Calculated properties

3R-AgInO₂ | HSE06 | mean atomic volume 15 Å³/atom [experiment: volume 14.63 Å³/atom (diffraction)]